DFT results

When hexagonal tungsten nitride (W2N) [P63/mmc] is calculated with r²SCAN, the theoretical energy band gap is 0.00 eV.
When triclinic C10H16N4O7Zn [P-1] is calculated with HSE06, the theoretical energy band gap is 4.69 eV.
We ran r²SCAN on monoclinic intermetallic Co2Pt2Cu3 [C2/m] (biaxially strained by +0.75% in the (001) plane) and found that its theoretical energy band gap is 0.00 eV.
When rhombohedral perovskite AlLaO3 ([1-100]–[11-20] shear strain: +2.25%) is calculated with r²SCAN0, the theoretical energy band gap is 6.18 eV. Experiment gives unstrained AlLaO3 (perovskite, R-3c) a band gap of 5.6 eV.
When BaBiBS4 [C2/m] is calculated with HSE06, the theoretical energy band gap is 2.78 eV. Experimentally, it has a band gap of 2.34 eV (experimental value quoted from Geng et al.).
When tetragonal In3LiAs2Te2 [P-4m2] is calculated with HSE06, the theoretical energy band gap is 1.14 eV.
When PtCu2 [I4/mmm] is calculated with PBEsol, the theoretical energy band gap is 0.00 eV.
When orthorhombic InMgIBrCl [Pmmm] is calculated with BEEF-vdW, the theoretical energy band gap is 2.32 eV.
When monoclinic K2Se2O7 [C2/c] is calculated with HSE06, the theoretical energy band gap is 5.37 eV.
We ran r²SCAN+rVV10 on triclinic chromium tantalum telluride (CrTa2Te6) [P-1] and found that its theoretical energy band gap is 0.00 eV.
We ran HISS+SOC on trigonal CdKSbCl6 [P312] (biaxially strained by -2% in the (0001) plane) and found that its theoretical energy band gap is 4.39 eV.
When BaSrLaTaO6 [Cm] (+1.5% uniaxial strain along [001]) is calculated with mBJ, the theoretical energy band gap is 4.95 eV.
When triclinic C9H6FeO8 [P-1] (under 0.5 GPa) is calculated with TASK, the theoretical energy band gap is 2.85 eV.
When KTcF6 [Fm-3m] is calculated with r²SCAN, the theoretical energy band gap is 0.39 eV.
We ran PBEsol on monoclinic intermetallic Au3Cu7 [C2/m] (+2.4% uniaxial strain parallel to [100]) and found that its theoretical energy band gap is 0.00 eV.
When tetragonal calcium manganese americium oxide (Ca3Mn2AmO8) [P4mm] is calculated with HSE06, the theoretical energy band gap is 0.00 eV.
We ran HSE06 on orthorhombic Pt4Ru4Mo4W3Ta [Immm] and found that its theoretical energy band gap is 0.00 eV.
When ilmenite-type TiZnO3 [R-3] is calculated with HSE06, the theoretical energy band gap is 4.77 eV. When it is measured, the band gap is 3.1 eV.
When cubic spinel Zn2GeO4 is calculated with evGW0, the theoretical energy band gap is 4.36 eV. Measurements on Zn2GeO4 (R-3) find a band gap of 4.68 eV.
When monoclinic lead tin sulfide (Pb2SnS3) [P21/m] is calculated with HLE16, the theoretical energy band gap is 1.04 eV.
We ran PBEsol+DMFT on Pt2Co5Ni3 [P3m1] and found that its theoretical energy band gap is 0.00 eV.
When tetragonal intermetallic Cu2FeAl [P4/mmm] is calculated with r²SCAN, the theoretical energy band gap is 0.00 eV.
When tetragonal PaYN2Se [I4mm] is calculated with HSE06, the theoretical energy band gap is 2.60 eV.
We ran r²SCAN on orthorhombic intermetallic ScNbPt2Sn2 [Pmn21] and found that its theoretical energy band gap is 0.61 eV.
When monoclinic lanthanum cobalt manganese oxide (La2CoMnO6) [C2/m] is calculated with HSE06, the theoretical energy band gap is 2.20 eV.
When monoclinic Bi3SbTe2 [C2/c] is calculated with HSE06, the theoretical energy band gap is 0.00 eV.
When tetragonal ytterbium scandium oxide (Yb2Sc2O) [P4/mmm] (under 8 GPa) is calculated with r²SCAN-L (remark: 4f levels left out), the theoretical energy band gap is 0.00 eV.
We ran r²SCAN on the (11-20) rhombohedral ordered In0.2Ga0.8P0.4Sb0.6 surface [R3m] (d_slab = 4.2 Å) and found that its theoretical energy band gap is 1.58 eV.
When monoclinic Ga3AsS3 [Cm] is calculated with r²SCAN+rVV10, the theoretical energy band gap is 1.59 eV.
We ran LDA on monoclinic intermetallic MgAg2 [C2/c] and found that its theoretical energy band gap is 0.00 eV.
When cubic iridium antimonide (IrSb3) [Im-3] is calculated with B3LYP, the theoretical energy band gap is 0.69 eV.
When orthorhombic WLiSb2O8 [Cmmm] is calculated with HSE06, the theoretical energy band gap is 0.30 eV.